Computed values

With LDA, we obtain for Fe$_4$Ni$_2$AlGa in P$\bar{4}$m2, No. 115 (superlattice with 2/2 periodicity) (remark: doubtful: it includes the strain energy of another functional's geometry) a formation energy from the elements of -0.21 eV per atom.

Calculations on CdZnHg$_2$STe$_3$ in Amm2, No. 38 with PBEsol yield a formation energy from the elements of -0.28 eV per atom.

With vdW-DF-cx, we obtain for Cu12Sb4S13 in I-43m a formation energy from the elements of -0.25 eV per atom. In the lab, it shows a formation enthalpy of -929 kJ/mol (at 298 K, by electromotive force measurements).

With r²SCAN+rVV10, we obtain for MgZnSn$_2$As$_4$ in I$\bar{4}$, No. 82 a formation energy from the elements of -0.32 eV per atom.